Crystal, Symmetry, experimental value, Method, Average volume per atom [Å^3/atom]
CrS, P63/mmc, volume 14.81 Å³/atom (diffraction), r²SCAN, 16.0
rock-salt ScSb, Fm-3m, volume 24.87 Å³/atom (diffraction), GGA-PBE, 25.5
Pt₃Bi₄Te₂, P31m, -, rev-vdW-DF2, 26.7
Ni₃Cr₂S₆, P-31m, -, r2SCAN+rVV10, 15.1
TiSiO₄, Cmmm, -, SevenNet-l3i5 (machine-learned potential), 9.3
MgZn2O3, I4/mmm, -, GGA-PBEsol, 9.6
TaNiAs, Pnma, -, r²SCAN, 14.0
LiTi₂Ru₃, P-3m1, -, r²SCAN, 13.7